Calculated properties

Crystal	Symmetry	System	Functional	Remark	Result	experimental value
amorphous Si0.54Al0.23Zr0.23O1.64N0.16	-	-	r²SCAN with HSE06's shift	a learned potential made the glass	calculated Tauc gap 4.964 eV; refractive index at 633 nm 1.731	-
amorphous Si0.9B0.1O1.81N0.1	-	-	r²SCAN+rVV10	a learned potential made the glass	harmonic heat capacity (500 K) 0.986 J/(g K); harmonic heat capacity (600 K) 1.06 J/(g K)	-
C10H11N3O3	P-1	-	r²SCAN+SOC	-	valence spin splitting 0.00 meV; valence spin splitting coefficient α 0.00 eV Å; conduction spin splitting 0.00 meV; conduction spin splitting coefficient α 0.00 eV Å	-
ScFe4P2	P42/mnm	-	r2SCAN	-	unscreened plasma energy of free electrons 3.03 eV; least unscreened plasma energy over polarisations 2.70 eV; lowest plasmon 19.51 eV; plasmonic quality −ε1/ε2 at 633 nm 0.11; sunlight absorbed by an opaque piece 44 %; daylight through a 10 nm film 29 %	-
La6NiRu2Cl3	C2/m	-	r²SCAN+rVV10	-	plasma frequency 2.61 eV; rms Fermi velocity 4.55 ×10⁵ m/s; resistivity times mean free path 34.2 ×10⁻¹⁶ Ω m²; lowest plasma frequency 0.72 eV; highest plasma frequency 3.16 eV; resistivity times mean free path along best axis 23.4 ×10⁻¹⁶ Ω m²	-
CaY2RhO6	P21/c	-	r2SCAN	-	elastic constant (C44) 67.8 GPa; elastic constant (C55) 40.8 GPa; elastic constant (C66) 82.8 GPa; elastic constant (C15) -6.6 GPa; elastic constant (C25) -23.8 GPa	-
Ca2Ag2Zn	C2/m	-	PBEsol	-	density of states within about 0.4 eV of the Fermi level 0.535 states/eV per atom	-
Y3Co2B2N3	I4/mmm	-	HSE06	-	calculated band gap 0.00 eV	-
Tl2AgCuCl6	I4/mmm	-	r²SCAN+U+rVV10	-	nearest neighbours (Cu–Cl) 2.28 Å; nearest neighbours (Ag–Cl) 2.42 Å; nearest neighbours (Tl–Cl) 3.45 Å	-
ScHf6TiN10	C2/m	He interstitial defect (He_i)	r2SCAN	-	binding energy of one added He atom -2.60 eV; volume that one added He atom takes up 8.9 Å³; change of the cell's net moment with one He atom added 0.00 μB	-
Nb4BTe5	C2/m	-	r2SCAN	-	reflectance (450 nm) 41 %; reflectance (550 nm) 41 %; reflectance (633 nm) 42 %; reflectance (650 nm) 42 %	-
BaSrCaWO6	Cm	-	r²SCAN+SOC	-	valence spin splitting 0.00 meV; conduction spin splitting 0.00 meV; conduction spin splitting coefficient α 0.09 eV Å	-
SrPt2Al3	C2/m	-	r2SCAN	-	states at the Fermi level per eV per atom of its element (Sr 4d) 0.30; states at the Fermi level per eV per atom of its element (Pt 5d) 0.18; states at the Fermi level per eV per atom of its element (Al 3p) 0.32	-
Rb3V2Cl9	P6_3/mmc	-	r²SCAN+U+rVV10	-	calculated band gap 1.01 eV	-
Ni2Ge	Pnma	(001) surface, ending in Ni over Ge	r2SCAN	-	surface energy 1.78 J/m2	-
L21 GdAu2In	-	-	r2SCAN	-	interband ε2 (0.5 eV) 75; interband ε2 (0.75 eV) 53; interband ε2 (1 eV) 44; interband ε2 (1.25 eV) 37; interband ε2 (1.5 eV) 19; interband ε2 (2 eV) 12	-
rhombohedral CsGeBr3	R3m	electrons in the conduction band	HSE06+SOC	-	Seebeck coefficient at 900 K (doping 1e+18 per cm³) -592 μV/K; Seebeck coefficient at 900 K (doping 1e+19 per cm³) -399 μV/K; Seebeck coefficient at 900 K (doping 1e+20 per cm³) -232 μV/K; Seebeck coefficient at 900 K (doping 1e+21 per cm³) -108 μV/K	-
CaPbSe2	P4/mmm	-	r²SCAN+rVV10 shifted to the HSE06 gap	-	calculated onset above band gap 0.25 eV; onset of direct absorption at 10 per μm 1.99 eV; direct absorption at 589 nm 13 per μm; efficiency of an ideal solar cell 0.5 μm thick by direct absorption 26.4 %	-
In2Te3	Fmm2	-	rev-vdW-DF2	-	volume 31.7 Å³/atom	In2Te3 (F-43m): volume 35.18 Å³/atom (diffraction)
Cd5TeS4	I-4m2	Li on Cd's site, site 4e at 0 0 0.41, in the growth that favours it most	r²SCAN+rVV10 with HSE06 band edges	-	formation energy with Fermi level in mid gap 0.35 eV	-
C9H9N3O2	P-1	-	r²SCAN+rVV10	-	formation energy -0.06 eV/atom	-
zinc-blende ZnS	-	Ge incorporated on the S sublattice (GeS)	r²SCAN with HSE06 band edges	-	zero phonon line (electron capture at charge +1) 2.12 eV; relaxation energy (electron capture at charge +1) 0.52 eV; mean phonon energy (electron capture at charge +1) 24 meV; lower bound on the Huang Rhys factor (electron capture at charge +1) 21.6; classical barrier to nonradiative capture (electron capture at charge +1) 1.21 eV; emission peak if radiative (electron capture at charge +1) 1.59 eV	-
Cu3Ga (001) surface	Pmmn	slab: large	RPBE	relaxed again to a volume 8% larger than its try's	adsorption energy of H by RPBE -0.05 eV; adsorption energy of CH3 by RPBE 1.11 eV; adsorption energy of H less that of CH3 by RPBE -1.16 eV	-
phi-AgIn2	-	+1.5% uniaxial strain along [110]	HSE06	doubtful: the k-mesh, or the interpolation on it, may be too coarse	energy relative to the unstrained cell -0.213 meV/atom; uniaxial stress, positive in tension -0.131 GPa	-
C14H10O2N2Cl2	P-1	-	r²SCAN+rVV10	-	electron density of states mass 5.5 m_e; effective density of conduction states at 300 K 3.2e+20 per cm³; distance to the next conduction band 0.38 eV; hole mass 4.8 m_e; hole density of states mass 4.2 m_e; effective density of valence states at 300 K 2.1e+20 per cm³	-
TiPt8	I4/mmm	-3% uniaxial strain along [110], other dimensions held	MEAM (force field)	-	energy relative to the unstrained cell 15.64 meV/atom; uniaxial stress, positive in tension -11.34 GPa	-
Ba2Pt4AgAs3	P-4m2	-	r2SCAN	-	interband ε2 (0.5 eV) 30; interband ε2 (0.75 eV) 24; interband ε2 (1 eV) 17; interband ε2 (1.25 eV) 12; interband ε2 (1.5 eV) 12; interband ε2 (2 eV) 14	-
Au4Si	Im-3m	-	LDA	-	calculated band gap 0.00 eV	-
B2 IrGa	-	hole carriers	r²SCAN+SOC	The undoped crystal's own electrons and holes change the coefficient by 10 μV/K or more up to 10²¹ per cm³ at 300 K, up to 10²¹ at 600 K and up to 10²¹ at 900 K, and the second set's often at heavier doping and lower temperature too. Those values, of which some even have their sign reversed, hang on the overlap, and on giving electrons and holes the same relaxation time	Seebeck coefficient at 300 K (doping 1e+18 per cm³) 0 μV/K; Seebeck coefficient at 300 K (doping 1e+19 per cm³) 0 μV/K; Seebeck coefficient at 300 K (doping 1e+20 per cm³) 0 μV/K; Seebeck coefficient at 300 K (doping 1e+21 per cm³) 0 μV/K	-
Ru3Ir5	I-4m2	-	r2SCAN	-	states at Fermi level with spin-orbit coupling 0.90 per eV per atom; cohesive energy with spin-orbit coupling 6.32 eV/atom	-
gray Se	-	-	r²SCAN+SOC	The undoped crystal's own electrons and holes change the coefficient by 10 μV/K or more up to 10¹⁸ per cm³ at 900 K, and the second set's often at heavier doping and lower temperature too. Those values hang on the gap, and on giving electrons and holes the same relaxation time. r2SCAN usually makes a gap too narrow. HSE06 gives these bands a gap of 1.54 eV	undoped conductivity over relaxation time (600 K) 0.00051 ×10¹⁸ per Ω m s; undoped conductivity over relaxation time (900 K) 0.026 ×10¹⁸ per Ω m s	-
Lu5Pd4Si6	Immm	-	RPBE	+1.92 eV and +1.52 eV on other faces	adsorption energy of C by RPBE 2.25 eV	-